First-principles data

We ran r2SCAN meta-GGA on Ta₂Fe₃Co [P6₃/mmc] and found that its energy above the ground-state hull is 44 meV per atom, its cohesive energy is 5.87 eV atom⁻¹, its DOS(E_F) is 1.00 per eV per atom, its bare Sommerfeld coefficient is 14.16 mJ/(mol K²), its ρ is 12.2 g/cm³ and its formation enthalpy with spin-orbit coupling is -0.099 eV atom⁻¹.
We ran r2SCAN meta-GGA on Fe₃ZnC [R-3m] and found that its vibrational entropy at 50 K is 7.0 J/(mol K), its vibrational entropy at 100 K is 33.0 J/(mol K), its vibrational entropy at 200 K is 84.0 J/(mol K), its vibrational entropy at 298 K is 122.5 J/(mol K), its vibrational entropy at 600 K is 200.5 J/(mol K) and its vibrational entropy at 1000 K is 262.0 J/(mol K).
When B2 FeCo is calculated with r2SCAN meta-GGA, the vibrational entropy at 50 K is 1.2 J/(mol K), the vibrational entropy at 100 K is 9.4 J/(mol K), the vibrational entropy at 200 K is 31.0 J/(mol K), the vibrational entropy at 298 K is 48.0 J/(mol K), the vibrational entropy at 600 K is 80.8 J/(mol K) and the vibrational entropy at 1000 K is 106.0 J/(mol K).
We ran r2SCAN meta-GGA on Ta₇P₄ [C2/m] and found that its energy above the ground-state hull is 33 meV per atom, its cohesive energy is 7.12 eV atom⁻¹, its DOS(E_F) is 0.48 per eV per atom, its bare Sommerfeld coefficient is 12.3 mJ/(mol K²), its ρ is 13.52 g/cm³ and its formation enthalpy with spin-orbit coupling is -0.826 eV atom⁻¹.
In experiments on VC (Fm-3m), the Sommerfeld coefficient is 3.14 mJ/(mol K²) (nearly stoichiometric composition). When rock salt vanadium(IV) carbide (VC) [Fm-3m] is calculated with PBEsol+DMFT, the linear specific heat coefficient γ is 3.036 mJ/(mol K²).
We ran PBEsol+DMFT on TaCo₄Au [F-43m] and found that its linear specific heat coefficient γ is 45.894 mJ/(mol K²).
When NiAl3 with Au on 4 of 8 Ni sites is calculated with r2SCAN meta-GGA (remark: it fails the test of stability), the ΔV/V on formation from the elements is 2.15 %, the ΔH_f is -0.296 eV/atom and the reaction energy for formation from competing phases is 0.091 eV/atom.
We ran r2SCAN meta-GGA on Ba₂CePtO₆ [Fm-3m] and found that its vibrational entropy at 50 K is 26 J/(mol K), its vibrational entropy at 100 K is 82 J/(mol K), its vibrational entropy at 200 K is 182 J/(mol K), its vibrational entropy at 298 K is 259 J/(mol K), its vibrational entropy at 600 K is 416 J/(mol K) and its vibrational entropy at 1000 K is 539 J/(mol K).
When VPtS3Se [Pm] (on the lattice of SnPtS3Se) is calculated with PBEsol+DMFT, the linear specific heat coefficient γ is 32.796 mJ/(mol K²).
When La₈Rh₅Pd [I-4] is calculated with r2SCAN meta-GGA, the energy above the ground-state hull is 0.0 meV per atom, the cohesive energy is 5.23 eV atom⁻¹, the DOS(E_F) is 0.62 per eV per atom, the bare Sommerfeld coefficient is 20.3 mJ/(mol K²) and the ρ is 7.82 g/cm³.
We ran r2SCAN meta-GGA on SrAu₄GaAl₈ [P4mm] and found that its energy above the ground-state hull is 0.0 meV per atom, its cohesive energy is 3.89 eV atom⁻¹, its DOS(E_F) is 0.30 per eV per atom, its bare Sommerfeld coefficient is 9.9 mJ/(mol K²), its ρ is 7.22 g/cm³ and its formation enthalpy with spin-orbit coupling is -0.568 eV atom⁻¹.
When Sr₂MgReO₆ [I4/m] is calculated with r2SCAN meta-GGA, the energy above the ground-state hull is 0.0 meV per atom, the cohesive energy is 5.71 eV atom⁻¹, the DOS(E_F) is 0.36 per eV per atom, the bare Sommerfeld coefficient is 8.5 mJ/(mol K²), the ρ is 6.54 g/cm³ and the formation enthalpy with spin-orbit coupling is -2.717 eV atom⁻¹.
We ran r2SCAN meta-GGA on MgAg₃Al₂ [P6₃/mmc] and found that its energy above the ground-state hull is 62 meV per atom, its cohesive energy is 2.97 eV atom⁻¹, its DOS(E_F) is 0.27 per eV per atom, its bare Sommerfeld coefficient is 3.90 mJ/(mol K²) and its ρ is 6.48 g/cm³.
We ran r2SCAN+rVV10 on BaCu₂SnSeS₃ [P1] and found that its vibrational entropy at 50 K is 48.8 J/(mol K), its vibrational entropy at 100 K is 119.2 J/(mol K), its vibrational entropy at 200 K is 225.6 J/(mol K), its vibrational entropy at 298 K is 296.8 J/(mol K), its vibrational entropy at 600 K is 431.2 J/(mol K) and its vibrational entropy at 1000 K is 532.0 J/(mol K).
We ran r2SCAN meta-GGA on SrCaZnAsP [Cmc2₁] and found that its C_V,m at 50 K is 37.0 J/(mol K), its C_V,m at 100 K is 80.5 J/(mol K), its C_V,m at 200 K is 110.0 J/(mol K), its C_V,m at 298 K is 117.5 J/(mol K), its C_V,m at 600 K is 123.0 J/(mol K) and its C_V,m at 1000 K is 124.0 J/(mol K).
When K2Zn(SeO3)2 [R-3m] is calculated with r2SCAN meta-GGA, the vibrational entropy at 50 K is 28 J/(mol K), the vibrational entropy at 100 K is 92 J/(mol K), the vibrational entropy at 200 K is 202 J/(mol K), the vibrational entropy at 298 K is 285 J/(mol K), the vibrational entropy at 600 K is 454 J/(mol K) and the vibrational entropy at 1000 K is 588 J/(mol K).
We ran r2SCAN meta-GGA on CuGaRhO₄ [P4₁22] and found that its energy above the ground-state hull is 31 meV per atom, its cohesive energy is 4.62 eV atom⁻¹, its DOS(E_F) is 0.10 per eV per atom, its bare Sommerfeld coefficient is 1.61 mJ/(mol K²) and its ρ is 6.75 g/cm³.
We ran r2SCAN+rVV10 on Y₄SnTeSe₂ [P2/m] and found that its energy above the ground-state hull is 26 meV per atom, its cohesive energy is 5.26 eV atom⁻¹, its DOS(E_F) is 0.34 per eV per atom, its bare Sommerfeld coefficient is 6.40 mJ/(mol K²), its ρ is 5.93 g/cm³ and its formation enthalpy with spin-orbit coupling is -1.664 eV atom⁻¹.
When NiCu [Pmma] is calculated with r2SCAN meta-GGA, the energy above the ground-state hull is 83 meV per atom, the cohesive energy is 4.19 eV atom⁻¹, the DOS(E_F) is 0.83 per eV per atom, the bare Sommerfeld coefficient is 3.90 mJ/(mol K²) and the ρ is 9.28 g/cm³.
We ran PBEsol+DMFT on V₂B [I4/mcm] and found that its linear specific heat coefficient γ is 5.379 mJ/(mol K²).
When V6AuSn [Amm2] is calculated with r2SCAN meta-GGA, the energy above the ground-state hull is 45 meV per atom, the cohesive energy is 4.43 eV atom⁻¹, the DOS(E_F) is 0.63 per eV per atom, the bare Sommerfeld coefficient is 11.92 mJ/(mol K²), the ρ is 8.49 g/cm³ and the formation enthalpy with spin-orbit coupling is -0.103 eV atom⁻¹.
We ran r2SCAN meta-GGA on Pb₂GeSi₇ [Imm2] and found that its lowest optical-branch frequency at the BZ center (negative for an imaginary mode) is 36.26 cm-1, its coefficient of linear expansion at 300 K averaged over the three principal axes is 3.413 ×10⁻⁶ K⁻¹, its Grüneisen parameter at 300 K is 0.492, its heat capacity at constant pressure (300 K) is 215.8 J/(mol K) and its 298.15 K entropy is 280.9 J/(mol K).
When La7Pd3 (P63mc) is measured, the Sommerfeld coefficient is 50.2 mJ/(mol K²) (above 1.45 K, from the normal-state heat capacity, on a polycrystal). We ran r2SCAN meta-GGA on La₇Pd₃ [P6₃mc] and found that its energy above the ground-state hull is 0.0 meV per atom, its cohesive energy is 4.52 eV atom⁻¹, its DOS(E_F) is 1.04 per eV per atom, its bare Sommerfeld coefficient is 24.6 mJ/(mol K²) and its ρ is 6.96 g/cm³.
We ran r2SCAN meta-GGA on NiSn in which platinum replaces 4 of 10 nickel atoms and found that its ΔV/V on formation from the elements is -8.31 %, its ΔH_f is -0.446 eV/atom and its reaction energy for formation from competing phases is -0.013 eV/atom.
We ran r2SCAN meta-GGA on DyPt₂Si₂ [I4/mmm] (remark: 4f levels left out) and found that its energy above the ground-state hull is 72 meV per atom, its DOS(E_F) is 0.52 per eV per atom, its bare Sommerfeld coefficient is 6.15 mJ/(mol K²), its ρ is 11.88 g/cm³ and its formation enthalpy with spin-orbit coupling is -1.074 eV atom⁻¹.
When CmSbSe [P4/nmm] is calculated with r2SCAN+rVV10, the energy above the ground-state hull is 0.0 meV per atom, the cohesive energy is 4.71 eV atom⁻¹, the DOS(E_F) is 0.015 per eV per atom, the bare Sommerfeld coefficient is 0.05 ×10⁻⁴ k_B/K per atom, the ρ is 9.55 g/cm³ and the total magnetic moment is 0.00 μB per formula unit.
When FeSiB [C2/m] is calculated with r2SCAN, quasi-harmonic to first order, at constant pressure, with the electrons' part, if any, the C_P (r²SCAN, T = 300 K) is 54.9 J/(mol K).
We ran DFT (PBEsol) on Au₂Cu [I4/mmm] and found that its lowest optical-branch frequency at the BZ center (negative for an imaginary mode) is 76.38 cm-1, its coefficient of linear expansion at 300 K averaged over the three principal axes is 14.23 ×10⁻⁶ K⁻¹, its Grüneisen parameter at 300 K is 2.723, its heat capacity at constant pressure (300 K) is 75.84 J/(mol K) and its 298.15 K entropy is 128.70 J/(mol K).
When Mn₁₉Ge₁₂ [C2] is calculated with r2SCAN meta-GGA, the energy above the ground-state hull is 68 meV per atom, the cohesive energy is 3.60 eV atom⁻¹, the DOS(E_F) is 0.52 per eV per atom, the bare Sommerfeld coefficient is 38.1 mJ/(mol K²) and the ρ is 6.68 g/cm³.
When YbRu₂P₂ [I4/mmm] is calculated with r2SCAN meta-GGA, the vibrational entropy at 50 K is 12.0 J/(mol K), the vibrational entropy at 100 K is 41.5 J/(mol K), the vibrational entropy at 200 K is 97.0 J/(mol K), the vibrational entropy at 298 K is 139.0 J/(mol K), the vibrational entropy at 600 K is 221.0 J/(mol K) and the vibrational entropy at 1000 K is 283.5 J/(mol K).
We ran PBEsol+DMFT on VNi [P4/mmm] (under uniaxial strain of +1% in the [001] direction) and found that its linear specific heat coefficient γ is 6.000 mJ/(mol K²).
When Co₂PtNi₃ [P3m1] is calculated with PBEsol+DMFT, the linear specific heat coefficient γ is 115.98 mJ/(mol K²).